DFT results

Task: estimate the OFR2 result for Zn6Se5Te (P31m).
Answer: CBM effective mass 0.11 m0

Q: What does GLLB-SC give for vacancy-ordered double perovskite Cs2PtCl6 (Fm-3m) (+1.6% uniaxial strain along [110]) (remark: doubtful)?
A: The CBM effective mass is 1.03 m0.

Task: estimate the r2SCAN meta-GGA result for Co3K2Se4 (Fmmm).
Answer: CBM effective mass 1.90 m0

Task: estimate the r2SCAN meta-GGA result for ZrCu2Sr2Se5 (C2/m).
Answer: CBM effective mass 0.47 m0

Task: estimate the r2SCAN+rVV10 result for C6H6ClNO2 (P21/m).
Answer: CBM effective mass 2.10 m0

Task: estimate the r2SCAN meta-GGA result for ZnMnRbH6 (P-6m2).
Answer: CBM effective mass 2.00 m0

Q: What does r2SCAN+rVV10 give for In2GaAlSe6 (C2/c)?
A: The CBM effective mass is 0.31 m0.

Task: estimate the GGA-PBEsol result for HfZr3O8 (R-3m).
Answer: CBM effective mass 0.82 m0

Task: estimate the r2SCAN+rVV10 result for BaRb6Cl8 (Fm-3m).
Answer: CBM effective mass 0.46 m0

Q: What does optB86b-vdW give for Kr (Fm-3m) (at 4.5 GPa)?
A: The CBM effective mass is 0.36 m0.
Experiment gives Kr (solid, Fm-3m) at ambient pressure an electron mass of 0.5 m_e (from Wannier series of methyl iodide impurity, impurity absorption spectra).

Task: estimate the r2SCAN+rVV10 result for Sr6TeSe2S3 (C2/m).
Answer: CBM effective mass 0.40 m0

Q: What does r2SCAN+rVV10 give for CsAg2TaS4 (Ama2)?
A: The CBM effective mass is 2.30 m0.

Task: estimate the rVV10 result for a freestanding sheet of In2S2Se (R-3m) (2 layers) (remark: doubtful: the cells may differ in a second way, such as a distortion that only some of them made, so their differences needn't come from the stated change).
Answer: CBM effective mass 0.28 m0

Task: estimate the optB88-vdW result for BiAgBaS3 (P21/m).
Answer: CBM effective mass 0.37 m0

Task: estimate the HSE06 hybrid DFT result for Al5Ga2As5Sb2 (R3m).
Answer: CBM effective mass 0.35 m0

Q: What does r2SCAN+U give for CoMn(PO4)2 (P1)?
A: The CBM effective mass is 5.60 m0.

Task: estimate the r2SCAN+rVV10 result for C18H24MgN2O10 (P-1).
Answer: CBM effective mass 10.00 m0

Q: What does r2SCAN+rVV10 give for C11H17Br2InN4OS (P-1)?
A: The CBM effective mass is 5.70 m0.

Task: estimate the r2SCAN+rVV10 result for C14H17ClN2O3 (P-1).
Answer: CBM effective mass 4.60 m0

Task: estimate the GGA-PBEsol result for Sr6N2BiP (Fm-3m) (remark: doubtful: the gap is so narrow that the bands may be inverted).
Answer: CBM effective mass 0.20 m0

Q: What does rev-vdW-DF2 give for MoSeTe (Cm) (-1.5% biaxial strain in the (100) plane) (remark: doubtful)?
A: The CBM effective mass is 0.50 m0.

Q: What does TASK give for MgAsO3 (R-3)?
A: The CBM effective mass is 0.65 m0.

Task: estimate the r2SCAN+rVV10 result for NaH3 (C2/m).
Answer: CBM effective mass 0.66 m0

Task: estimate the r2SCAN meta-GGA result for Na2(OH)Cl (P21/m).
Answer: CBM effective mass 0.46 m0

Task: estimate the r2SCAN+rVV10 result for bismuthinite (Bi2S3) (+1.5% biaxial strain in the (100) plane) (remark: doubtful: the result may have an error that comes from the set-up or the analysis).
Answer: CBM effective mass 0.55 m0
When Bi2S3 (Pnma) is measured, the electron mass is 0.76 m_e (polycrystal, 3.4e+19 carriers per cm³, 295 K).

Q: What does r2SCAN meta-GGA give for Ga2BaSb2O7 (R32)?
A: The CBM effective mass is 0.97 m0.

Task: estimate the rev-vdW-DF2 result for RuO4 (C2/c) (+2% biaxial strain in the (001) plane, other dimensions held).
Answer: CBM effective mass 2.47 m0

Q: What does r2SCAN+rVV10 give for FrAcSe2 (R-3m)?
A: The CBM effective mass is 0.51 m0.

Task: estimate the GGA-PBEsol result for half-Heusler HfPtGe (F-43m).
Answer: CBM effective mass 0.99 m0

Q: What does r2SCAN+rVV10 give for C12H12B2N4 (P21/c)?
A: The CBM effective mass is 5.60 m0.

Task: estimate the r2SCAN meta-GGA result for V4CuO11 (Cm).
Answer: CBM effective mass 7.70 m0

Q: What does r2SCAN+D3(BJ) give for C7H8Cl2O4 (C2) (at 8 GPa) (remark: doubtful)?
A: The CBM effective mass is 3.76 m0.